First-principles data

According to r2SCAN+rVV10, MoHfS3Te (P3m1) (+1.6% biaxial (0001) strain at constant perpendicular cell length) (remark: without LO-TO splitting) has a top zone-centre optical mode of 383 cm-1.
At the GGA-PBEsol level, GaNi4Nb (C2/m) (+2% biaxial (010) strain at constant perpendicular cell length) (remark: without LO-TO splitting) shows a top zone-centre optical mode of 282 cm-1.
When unstrained NbYO4 (M fergusonite (monoclinic), C2/c) is measured, the highest zone-centre phonon is 815 cm⁻¹ (powder, Raman-active modes only, Raman spectroscopy). At the r2SCAN+D3(BJ) level, tetragonal NbYO4 (+1.5% uniaxial deformation along [001]) (remark: without LO-TO splitting) shows a top zone-centre optical mode of 806 cm-1.
At the GGA-PBEsol level, Ti2ScNaO6 (R3) (remark: without LO-TO splitting) shows a top zone-centre optical mode of 794 cm-1.
At the GGA-PBEsol level, Sr2Sb2O7 (Imma) (-0.8% biaxial strain parallel to (001)) (remark: without LO-TO splitting) shows a top zone-centre optical mode of 760 cm-1.
According to GGA-PBEsol, Hf6Sn2As (P-62m) (remark: without LO-TO splitting) has a top zone-centre optical mode of 270 cm-1.
At the r²SCAN level, delafossite CuEuO2 (remark: without LO-TO splitting) shows a top zone-centre optical mode of 639 cm-1.
At the MACE-MPA-0 (machine-learned potential) level, MgLa2Y (P4mm) (+1.6% biaxial strain in the (001) plane, other dimensions held) (remark: without LO-TO splitting) shows a top zone-centre optical mode of 192 cm-1.
According to r²SCAN, filled skutterudite Fe4ThP12 (remark: without LO-TO splitting) has a top zone-centre optical mode of 430 cm-1.
At the r²SCAN level, TaRhSmNaO6 (P2_1/m) (remark: without LO-TO splitting) shows a top zone-centre optical mode of 924 cm-1.
Measurements on unstrained SrO2 (I4/mmm) find a highest zone-centre phonon of 865 cm⁻¹ (powder, Raman). According to GAM, SrO2 (Cmcm) (uniaxially strained by -3% along [100], zero transverse strain) (remark: without LO-TO splitting) has a top zone-centre optical mode of 843 cm-1.
According to GGA-PBEsol, AlY2CaO (P4/mmm) (remark: without LO-TO splitting) has a top zone-centre optical mode of 412 cm-1.
At the r²SCAN level, V4KO10 (Cmcm) (remark: without LO-TO splitting) shows a top zone-centre optical mode of 1080 cm-1.
At the BLYP level, LiHfCu4 (F-43m) (remark: without LO-TO splitting) shows a top zone-centre optical mode of 382 cm-1.
At the GGA-PBEsol level, B2Al2NP3 (C2) (remark: without LO-TO splitting) shows a top zone-centre optical mode of 826 cm-1.
According to r2SCAN+U, Sr6ScCrB6O18 (R-3) (remark: without LO-TO splitting) has a top zone-centre optical mode of 1316 cm-1.
Experimentally, BiSbTeSe2 (R3m) has a highest zone-centre phonon of 186.6 cm⁻¹ (5 K, polarised Raman scattering). According to r2SCAN+rVV10, BiSbTeSe2 (R3m) (remark: without LO-TO splitting) has a top zone-centre optical mode of 187 cm-1.
At the GGA-PBEsol level, WNa3O3F3 (R3) (remark: without LO-TO splitting) shows a top zone-centre optical mode of 913 cm-1.
In experiments on RuO2 (P42/mnm), the highest zone-centre phonon is 715 cm⁻¹ (rutile, B2g, highest of Raman-active modes only, Raman scattering). At the WC level, RuO2 (P42/mnm) (remark: without LO-TO splitting) shows a top zone-centre optical mode of 730 cm-1.
At the r2SCAN+U+rVV10 level, Mn(H2PO4)2·2H2O (P2_1/c) (remark: without LO-TO splitting) shows a top zone-centre optical mode of 3386 cm-1.
At the r²SCAN level, Ag3Pt (Pm-3m) (pressurized to 4 GPa) (remark: without LO-TO splitting) shows a top zone-centre optical mode of 189 cm-1.
At the GGA-PBEsol level, Ir3Mn2Ge (P6_3/mmc) (remark: not the ground state; without LO-TO splitting) shows a top zone-centre optical mode of 342 cm-1.
At the r²SCAN level, FeTiSb (F-43m) (remark: without LO-TO splitting) shows a top zone-centre optical mode of 261 cm-1.
According to r²SCAN, Cr2CoSe3S (Cm) (remark: without LO-TO splitting) has a top zone-centre optical mode of 339 cm-1.
At the GGA-PBEsol level, CmSi2 (I4_1/amd) (remark: without LO-TO splitting) shows a top zone-centre optical mode of 469 cm-1.
At the r²SCAN level, BaPdH6 (R-3m) (on the lattice of SrPdH6) (remark: without LO-TO splitting) shows a top zone-centre optical mode of 2053 cm-1.
At the PET-OMat-S (machine-learned potential) level, HgCd2SeTe2 (Cm) (sheared by +3.38% between the [001] and [010] axes) (remark: without LO-TO splitting) shows a top zone-centre optical mode of 162 cm-1.
According to DFT-LDA, Ga2TeS (P63mc) (remark: without LO-TO splitting) has a top zone-centre optical mode of 319 cm-1.
In experiments on WCaSr2O6 (P21/c), the highest zone-centre phonon is 818 cm⁻¹ (powder, Raman). According to r²SCAN, WCaSr2O6 (Fm-3m) (remark: has imaginary modes; without LO-TO splitting) has a top zone-centre optical mode of 885 cm-1.
According to SG4, AlAgSSe (I2_12_12_1) (remark: without LO-TO splitting) has a top zone-centre optical mode of 425 cm-1.
At the SevenNet-0 (machine-learned potential) level, NiNbTi (Ima2) (remark: without LO-TO splitting) shows a top zone-centre optical mode of 288 cm-1.
When Si (P63/mmc) is measured, the highest zone-centre phonon is 516 cm⁻¹ (4-layer polytype, powder, Raman at room temperature). At the GGA-PBEsol level, 2H-Si (remark: without LO-TO splitting) shows a top zone-centre optical mode of 503 cm-1.